compound & symmetry & theory & result & measured \\
\hline
orthorhombic Ca2MgBiAs & Cmc21 & DFT-r2SCAN & lowest optical phonon at the zone centre (negative if imaginary) 53.92 cm⁻¹; mean linear thermal expansion coefficient at 300 K 16.51 10⁻⁶/K; mean Grüneisen parameter at 300 K 1.417; heat capacity at constant pressure at 300 K 121.05 J/(mol K); entropy at 298.15 K 186.35 J/(mol K) & - \\
rhombohedral GaAlO3 & R-3 & PET-OMAD-S (machine-learned potential) & lowest optical phonon at the zone centre (negative if imaginary) 176.5 cm⁻¹; mean linear thermal expansion coefficient at 300 K 7.070 10⁻⁶/K; thermal expansion coefficient across the c axis at 300 K 4.753 10⁻⁶/K; thermal expansion coefficient along the c axis at 300 K 11.70 10⁻⁶/K; mean Grüneisen parameter at 300 K 1.488; heat capacity at constant pressure at 300 K 88.60 J/(mol K) & - \\
orthorhombic SrCaMgAsP & Cmc21 & DFT-PBEsol & lowest optical phonon at the zone centre (negative if imaginary) 78.81 cm⁻¹; mean linear thermal expansion coefficient at 300 K 14.20 10⁻⁶/K; mean Grüneisen parameter at 300 K 1.236; heat capacity at constant pressure at 300 K 118.20 J/(mol K); entropy at 298.15 K 162.90 J/(mol K) & - \\
Ba2ScSnO6 & Fm-3m & DFT-r2SCAN & lowest optical phonon at the zone centre (negative if imaginary) 109.4 cm⁻¹; mean linear thermal expansion coefficient at 300 K 8.412 10⁻⁶/K; mean Grüneisen parameter at 300 K 1.456; heat capacity at constant pressure at 300 K 216.0 J/(mol K); entropy at 298.15 K 249.5 J/(mol K) & - \\
RuTi2 & I4/mmm & DFT-PBEsol & lowest optical phonon at the zone centre (negative if imaginary) 213.8 cm⁻¹; mean linear thermal expansion coefficient at 300 K 7.981 10⁻⁶/K; mean Grüneisen parameter at 300 K 1.612; heat capacity at constant pressure at 300 K 71.25 J/(mol K); entropy at 298.15 K 81.84 J/(mol K) & - \\
hexagonal HfN & P63/mmc & DFT-PBEsol & lowest optical phonon at the zone centre (negative if imaginary) 133.0 cm⁻¹; mean linear thermal expansion coefficient at 300 K 5.748 10⁻⁶/K; thermal expansion coefficient across the c axis at 300 K 5.349 10⁻⁶/K; thermal expansion coefficient along the c axis at 300 K 6.548 10⁻⁶/K; mean Grüneisen parameter at 300 K 1.738; heat capacity at constant pressure at 300 K 39.14 J/(mol K) & HfN (Fm-3m): linear thermal expansion coefficient = 6.9 10⁻⁶/K (293 to 1373 K, porosity 3.1%), heat capacity = 39.4 J/(mol K) (298.15 K); HfN (cubic B1, Fm-3m): linear thermal expansion coefficient = 6.9 10⁻⁶/K (273 to 1273 K) \\
Sc2RuNi & P4/mmm & DFT-r2SCAN & lowest optical phonon at the zone centre (negative if imaginary) 141.7 cm⁻¹; mean linear thermal expansion coefficient at 300 K 9.007 10⁻⁶/K; thermal expansion coefficient across the c axis at 300 K 8.463 10⁻⁶/K; thermal expansion coefficient along the c axis at 300 K 10.10 10⁻⁶/K; mean Grüneisen parameter at 300 K 1.483; heat capacity at constant pressure at 300 K 95.12 J/(mol K) & - \\
2H delafossite AgAlO2 & - & DFT-PBEsol & lowest optical phonon at the zone centre (negative if imaginary) 50.86 cm⁻¹; mean linear thermal expansion coefficient at 300 K 7.180 10⁻⁶/K; thermal expansion coefficient across the c axis at 300 K 9.051 10⁻⁶/K; thermal expansion coefficient along the c axis at 300 K 3.439 10⁻⁶/K; mean Grüneisen parameter at 300 K 1.301; heat capacity at constant pressure at 300 K 74.28 J/(mol K) & - \\
ZrRu2Ge & Fm-3m & PET-OMAD-S (machine-learned potential) & lowest optical phonon at the zone centre (negative if imaginary) 173.2 cm⁻¹; mean linear thermal expansion coefficient at 300 K 7.192 10⁻⁶/K; mean Grüneisen parameter at 300 K 1.789; heat capacity at constant pressure at 300 K 94.08 J/(mol K); entropy at 298.15 K 117.52 J/(mol K) & - \\
hexagonal TiCu2 & P6/mmm & PET-OMAD-S (machine-learned potential) & lowest optical phonon at the zone centre (negative if imaginary) 60.30 cm⁻¹; mean linear thermal expansion coefficient at 300 K 15.25 10⁻⁶/K; thermal expansion coefficient across the c axis at 300 K 13.24 10⁻⁶/K; thermal expansion coefficient along the c axis at 300 K 19.27 10⁻⁶/K; mean Grüneisen parameter at 300 K 2.040; heat capacity at constant pressure at 300 K 71.85 J/(mol K) & - \\
tetragonal Sr2AlNbO6 & I4/m & DFT-PBEsol & lowest optical phonon at the zone centre (negative if imaginary) 17.56 cm⁻¹; mean linear thermal expansion coefficient at 300 K 9.011 10⁻⁶/K; mean Grüneisen parameter at 300 K 1.770; heat capacity at constant pressure at 300 K 196.7 J/(mol K); entropy at 298.15 K 200.2 J/(mol K) & SrAl0.5Nb0.5O3 (alloy, cubic perovskite): linear thermal expansion coefficient = 8.5 10⁻⁶/K (300 K) \\
cubic Nb3Pd & Pm-3n & PET-OMAD-S (machine-learned potential) & lowest optical phonon at the zone centre (negative if imaginary) 106.8 cm⁻¹; mean linear thermal expansion coefficient at 300 K 7.843 10⁻⁶/K; mean Grüneisen parameter at 300 K 1.764; heat capacity at constant pressure at 300 K 97.32 J/(mol K); entropy at 298.15 K 147.68 J/(mol K) & - \\
rhombohedral Ba2AuN & R-3m & DFT-PBEsol & lowest optical phonon at the zone centre (negative if imaginary) 54.63 cm⁻¹; mean linear thermal expansion coefficient at 300 K 11.04 10⁻⁶/K; mean Grüneisen parameter at 300 K 0.954; heat capacity at constant pressure at 300 K 96.92 J/(mol K); entropy at 298.15 K 188.40 J/(mol K) & - \\
tetragonal SrRu2As2 & I4/mmm & DFT-PBEsol & lowest optical phonon at the zone centre (negative if imaginary) 103.8 cm⁻¹; mean linear thermal expansion coefficient at 300 K 15.00 10⁻⁶/K; mean Grüneisen parameter at 300 K 1.387; heat capacity at constant pressure at 300 K 120.20 J/(mol K); entropy at 298.15 K 168.45 J/(mol K) & heat capacity = 120 J/(mol K) (polycrystal, 295 K, PPMS calorimetry) \\
cubic Sr2AuP & Fm-3m & DFT (LDA) & lowest optical phonon at the zone centre (negative if imaginary) 76.37 cm⁻¹; mean linear thermal expansion coefficient at 300 K 15.33 10⁻⁶/K; mean Grüneisen parameter at 300 K 1.598; heat capacity at constant pressure at 300 K 99.00 J/(mol K); entropy at 298.15 K 175.28 J/(mol K); birefringence (extraordinary less ordinary index) 0.000 & - \\
MgLa2Al & Fm-3m & DFT-PBEsol & lowest optical phonon at the zone centre (negative if imaginary) 123.4 cm⁻¹; mean linear thermal expansion coefficient at 300 K 11.85 10⁻⁶/K; mean Grüneisen parameter at 300 K 1.077; heat capacity at constant pressure at 300 K 98.84 J/(mol K); entropy at 298.15 K 160.56 J/(mol K) & - \\
cubic W & Pm-3n & DFT-r2SCAN & lowest optical phonon at the zone centre (negative if imaginary) 99.48 cm⁻¹; mean linear thermal expansion coefficient at 300 K 4.256 10⁻⁶/K; mean Grüneisen parameter at 300 K 1.649; heat capacity at constant pressure at 300 K 24.13 J/(mol K); entropy at 298.15 K 33.69 J/(mol K) & W (Im-3m): linear thermal expansion coefficient = 4.5 10⁻⁶/K (fiber), Grüneisen parameter = 1.65 (298 K, ultrasonic bulk modulus with handbook expansion and heat capacity), heat capacity = 24.6 J/(mol K) (at STP); W (bcc, Im-3m): standard entropy = 33.5 J/(mol K) (298 K) \\
tetragonal CaPtBN & P4/nmm & PET-OMAD-S (machine-learned potential) & lowest optical phonon at the zone centre (negative if imaginary) 90.19 cm⁻¹; mean linear thermal expansion coefficient at 300 K 9.719 10⁻⁶/K; mean Grüneisen parameter at 300 K 1.701; heat capacity at constant pressure at 300 K 81.76 J/(mol K); entropy at 298.15 K 97.20 J/(mol K) & - \\
orthorhombic SnGeSi2O8 & Immm & DFT-PBEsol & lowest optical phonon at the zone centre (negative if imaginary) 132.3 cm⁻¹; mean electronic relative permittivity 3.995; mean linear thermal expansion coefficient at 300 K 5.042 10⁻⁶/K; mean Grüneisen parameter at 300 K 1.247; heat capacity at constant pressure at 300 K 199.1 J/(mol K); entropy at 298.15 K 152.2 J/(mol K) & - \\
trigonal PbSn2Se3 & P-3m1 & PET-OMAD-S (machine-learned potential) & lowest optical phonon at the zone centre (negative if imaginary) 34.57 cm⁻¹; mean linear thermal expansion coefficient at 300 K 30.01 10⁻⁶/K; thermal expansion coefficient across the c axis at 300 K 33.34 10⁻⁶/K; thermal expansion coefficient along the c axis at 300 K 23.35 10⁻⁶/K; mean Grüneisen parameter at 300 K 2.864; heat capacity at constant pressure at 300 K 158.82 J/(mol K) & - \\
orthorhombic W2IrRh & Cmmm & DFT-r2SCAN & lowest optical phonon at the zone centre (negative if imaginary) 78.92 cm⁻¹; mean linear thermal expansion coefficient at 300 K 6.185 10⁻⁶/K; mean Grüneisen parameter at 300 K 2.331; heat capacity at constant pressure at 300 K 97.76 J/(mol K); entropy at 298.15 K 138.44 J/(mol K) & - \\
Heusler HfRu2Sn & - & DFT-r2SCAN & lowest optical phonon at the zone centre (negative if imaginary) 162.3 cm⁻¹; mean linear thermal expansion coefficient at 300 K 6.633 10⁻⁶/K; mean Grüneisen parameter at 300 K 1.830; heat capacity at constant pressure at 300 K 95.40 J/(mol K); entropy at 298.15 K 127.36 J/(mol K) & - \\
orthorhombic Ni5Al3 & Cmmm & DFT-r2SCAN & lowest optical phonon at the zone centre (negative if imaginary) 126.0 cm⁻¹; mean linear thermal expansion coefficient at 300 K 10.29 10⁻⁶/K; mean Grüneisen parameter at 300 K 1.758; heat capacity at constant pressure at 300 K 182.32 J/(mol K); entropy at 298.15 K 198.96 J/(mol K) & - \\
HfPtSi & F-43m & PET-OMAD-S (machine-learned potential) & lowest optical phonon at the zone centre (negative if imaginary) 180.9 cm⁻¹; mean linear thermal expansion coefficient at 300 K 7.495 10⁻⁶/K; mean Grüneisen parameter at 300 K 1.750; heat capacity at constant pressure at 300 K 70.08 J/(mol K); entropy at 298.15 K 95.73 J/(mol K) & - \\